Simulation summary

Formula	Space group	Functional	Remark	ΔEf [eV/atom]	lab value
Zr2ScRh3	Immm	RPA@r²SCAN	-	-0.84	-
tetragonal NaNi2AlSe4	I-42m	WC	doubtful: it includes the strain energy of another functional's geometry	-0.49	-
rhombohedral SrLa7Zr6N14	R-3	r²SCAN	-	-1.66	-
cubic Ag3PSe4	P-43n	r²SCAN	-	-0.13	-
monoclinic TiWO4	P21/c	r²SCAN+rVV10	-	-2.74	-
triclinic MgAgZn2Se4	P1	SevenNet-l3i5 (machine-learned potential)	-	-0.60	-
monoclinic Li4Sc3InTe8	C2/m	MS0	doubtful: it includes the strain energy of another functional's geometry	-1.07	-
trigonal Ni3Al2Se6	P-3m1	r²SCAN+rVV10	-	-0.64	-
hexagonal NbCrPt6	P-6m2	r²SCAN	doubtful: two programs disagree under PBEsol	-0.49	-
orthorhombic Sr2Ag3	Immm	optB86b-vdW	doubtful: it includes the strain energy of another functional's geometry	-0.28	-
orthorhombic Al4NP2As	Pmm2	HSE	-	-0.67	-
W2CuSn	P-3m1	r²SCAN	-	0.07	-
Mg2Si2PSb3	C2	r²SCAN	-	-0.20	-
trigonal YHgTl	P-3m1	r²SCAN	-	-0.43	-
monoclinic Li2In2TeSe3	Pm	r²SCAN+rVV10	-	-0.89	-
monoclinic Ni4Rh2Cu3	C2/m	r²SCAN	-	0.06	-
fluorite-type PtAl2	Fm-3m	r²SCAN+SOC	-	-0.96	formation enthalpy = -252 kJ/mol, or -0.8706 eV/atom (quoted from the de Boer and Pretorius compilations)
hexagonal HfMoSe2Te2	P-6m2	BEEF-vdW	-	-0.51	-
tetragonal Ba3FeSbO7	I4mm	r²SCAN+U	-	-2.50	-
orthorhombic TaMoN2	Pmn21	LAK	doubtful: it includes the strain energy of another functional's geometry	-0.52	-
orthorhombic Pb4MgTiNb2O12	Pmm2	r²SCAN	-	-2.36	-
YSc2InN	P4/mmm	MACE-MPA-0 (machine-learned potential)	-	-1.09	-
monoclinic SrMg2PbTe4	P2/m	GGA-PBEsol	-	-0.92	-
tetragonal La2Ni4Ge3P	P4mm	r²SCAN	-	-0.80	-
Sc2TeSe	P1	GGA-PBEsol	-	-1.40	-
Sc4TaN5	I4/m	r²SCAN	-	-2.04	-
tetragonal Mg3AgGa2	P4/mmm	r²SCAN	-	-0.14	-
monoclinic KSeBiS	Cm	SG4	-	-0.66	-
hexagonal Au3Cu2In	P-6m2	r²SCAN+SOC	-	0.08	-
Li4Mn2As3	Imm2	r²SCAN	-	-0.68	-
cubic Ta3Zn2N	P4132	SevenNet-0 (machine-learned potential)	-	-0.56	-
tetragonal Ba2I3Br	P-4m2	PBEsol+D3	-	-2.21	-